Simulation summary

Ag8SnSe6 in Pmn21 | RPBE (remark: it relaxed far from the starting structure) | formation energy from the elements: -0.14 eV atom⁻¹ [experiment: formation enthalpy -320.4 kJ/mol (EMF with Ag4RbI5 solid electrolyte)]